Formula & Symmetry & Case & Method & Remark & Result & measured \\
\hline
Y3Ni2Al9 & Immm & (123) surface, no spin & r²SCAN & - & surface energy γ 1.4 J m-2 & - \\
LaScO3/KTa0.75Sb0.25O3 on LaScO3(001) & - & - & a dielectric-dependent hybrid with spin–orbit coupling & this method failed a lab check: barrier for electrons & CBO (KTa0.75Sb0.25O3 relative to LaScO3) -2.48 eV & - \\
rhombohedral In2Ga5P6Sb & R3m & +2.25% (0001) biaxial strain, out-of-plane dimension fixed & GW (G0W0@r²SCAN) & - & theoretical Eg 0.7 eV & - \\
orthorhombic Hg3Zn3S4Se2 & Pmm2 & neutral S-on-Se antisite (next to 4 Hg), supercell size: 24 atoms & HSE06 & - & theoretical largest energy gap near the Fermi level 1.068 eV; theoretical energy separation between the highest filled and lowest empty states 1.068 eV & - \\
tetragonal ZrTi3Ni12 & P4/mmm & - & r²SCAN & - & Zr 4d electron count per atom (filled states) 3.3; centre of gravity of the occupied Zr 4d states with respect to the Fermi energy -3.97 eV; Ti 3d electron count per atom (filled states) 2.9; centre of gravity of the occupied Ti 3d states with respect to the Fermi energy -3.46 eV; Ni 3d electron count per atom (filled states) 8.8; centre of gravity of the occupied Ni 3d states with respect to the Fermi energy -2.82 eV & - \\
tetragonal Ca2OTe & P4/nmm & temperature: 600 K & r²SCAN & - & κph 2.5 W/(m K); κ_lat without phonon-isotope scattering 2.5 W/(m K); lattice thermal conductivity including grain-boundary scattering (100 nm grains) 2.1 W/(m K); lattice thermal diffusivity 1.4 mm²/s; isochoric heat capacity per unit volume 1.76 MJ/(m³ K); anharmonic phonon line width in % of frequency (heat-capacity-weighted average) 5.2 & - \\
monoclinic LiFeBr2I2 & C2 & -0.75% (001) biaxial strain & HSE06 & - & net magnetization 0.0 μB/atom & - \\
hexagonal MgZrCu & P-62m & - & r²SCAN & - & cell volume per atom 18 Å^3/atom & - \\
SrCu3Ga2 & Cmcm & - & r²SCAN & - & stiffness matrix element C11 113 GPa; stiffness matrix element C12 54.0 GPa; stiffness matrix element C13 42.6 GPa; stiffness matrix element C22 126 GPa; stiffness matrix element C23 66.4 GPa; stiffness matrix element C33 135 GPa & - \\
orthorhombic tetraindium tritelluride & Pnnm & - & r²SCAN+rVV10 & - & E above hull 0.0 meV/atom; E_coh 2.96 eV atom⁻¹; density 6.22 g/cm^3; formation energy per atom including spin-orbit coupling -0.372 eV atom⁻¹ & formation enthalpy = -235.5 kJ/mol, or -0.3487 eV/atom (powder, 298.15 K, bomb calorimetry of the reaction with Te to InTe) \\
monoclinic Ba3PtO6 & C2/m & - & r²SCAN & - & μ_0M_s 0.14 T; spin polarization ratio at the Fermi level -100 % & - \\
monoclinic KGaH3BP2O10 & C2/c & - & r²SCAN & has imaginary modes; without LO-TO splitting & highest Γ-point phonon frequency 3625 cm^-1 & - \\
BiGaO2S & P4mm & - & r²SCAN & - & bulk modulus K 108 GPa & - \\
tetragonal Ba2HfO2S2 & I4/mmm & - & r²SCAN & - & Ba 5p electron count per atom (filled states) 5.9; occupied Ba 5p band center relative to the valence band maximum -11.18 eV; Hf 5d electron count per atom (filled states) 2.0; occupied Hf 5d band center relative to the valence band maximum -3.00 eV; O 2p electron count per atom (filled states) 5.1; occupied O 2p band center relative to the valence band maximum -2.64 eV & - \\
monoclinic LaAuO3 (100) surface & P21/m & 11.4 Å thin film & PBEsol & - & surface IP 4.2 eV & - \\
tetragonal Hf2Sn2O & P4/mmm & - & MACE-MPA-0 (machine-learned potential) & - & cell volume per atom 20 Å^3/atom & - \\
monoclinic BaSnS2 & P21/c & r2SCAN+rVV10 optimized structure & an optimally tuned hybrid with spin-orbit coupling & - & theoretical minimum direct energy gap 2.90 eV & band gap = 2.4 eV (monoclinic) \\
Pb3Sb2Te2S4 & R-3m & - & r²SCAN+rVV10 shifted to the HSE06 gap & - & n∞ 4.22; optical permittivity ε_opt 17.8; optical constant n at 589 nm 5.76; long-wavelength birefringence 0.189; double refraction for 589 nm light 0.545; lowest photon energy with direct absorption coefficient α_dir ≥ 1 μm⁻¹ 1.15 eV & - \\
stannite CCdTS & - & - & HSE06 & - & theoretical Eg 1.1 eV & band gap = 1.38 eV (tetragonal) \\
V4AuGaC2 & P-6m2 & - & r²SCAN & - & Ga 4p electron count per atom (filled states) 2.3; centre of gravity of the occupied Ga 4p states with respect to the Fermi energy -3.49 eV; C 2p electron count per atom (filled states) 3.3; centre of gravity of the occupied C 2p states with respect to the Fermi energy -4.68 eV & - \\
Rb2Au3 & Immm & - & PBEsol with spin–orbit coupling & - & maximum phonon energy 19 meV & - \\
cubic NiAg7Al8 & Pm-3m & - & LDA & - & ΔHf -0.1 eV atom⁻¹ & - \\
rhombohedral BaSrIrSi & R3m & - & r²SCAN+rVV10 & - & imaginary part of the interband dielectric function at 3 eV 5.9; imaginary part of the interband dielectric function at 5 eV 3.4 & - \\
triclinic CsScSn2F8 & P-1 & - & r²SCAN & - & Cs 5p electron count per atom (filled states) 6.0; occupied Cs 5p band center relative to the valence band maximum -6.66 eV; Sc 3d electron count per atom (filled states) 1.0; occupied Sc 3d band center relative to the valence band maximum -4.73 eV; Sn 5s electron count per atom (filled states) 1.6; occupied Sn 5s band center relative to the valence band maximum -3.40 eV & - \\
tetragonal Ba3SrIn4 & P4/mmm & - & r²SCAN & - & G 17.6 GPa; Young's modulus 42.5 GPa; Poisson's ratio (μ) 0.21; density 5.25 g/cm^3; bulk modulus of elasticity 24.1 GPa; universal anisotropy index A^U 0.52 & - \\
orthorhombic HfInGa2 & Cmcm & - & r²SCAN & - & ΔHf -0.3 eV atom⁻¹ & - \\
BiOCl/SnSe2 bilayer & - & - & r²SCAN+rVV10 with HSE06 band edges & - & CBO (BiOCl relative to SnSe2) 0.372 eV & - \\
tetragonal Sc5Mg2Pt2Ag & P4/mbm & - & r²SCAN & - & R at λ = 450 nm 49 %; R at λ = 550 nm 52 %; R at λ = 633 nm 52 %; R at λ = 650 nm 53 % & - \\
tetragonal strontium selenogallate & I422 & - & PBEsol & - & θD from elastic constants 228.8 K & - \\
hexagonal Ca2RhAl3 & P63/mmc & - & PET-OMat-S (machine-learned potential) & - & lowest Γ-point phonon frequency excluding acoustic modes (imaginary reported as negative) 101.3 cm^-1 & - \\
orthorhombic MnFeNi2B4 & Pmm2 & - & r²SCAN & - & density 6.99 g/cm^3; E_coh 5.53 eV atom⁻¹; DOS at the Fermi level 0.341 per eV per atom & - \\
hexagonal NbAu2 & P6/mmm & temperature: 600 K & r²SCAN & These force constants put the top of the spectrum at 198 cm⁻¹, where frozen waves give 189, so the fit is doubtful & phonon frequency below which 50% of the heat is carried 84 cm^-1; phonon frequency below which 90% of the heat is carried 150 cm^-1 & - \\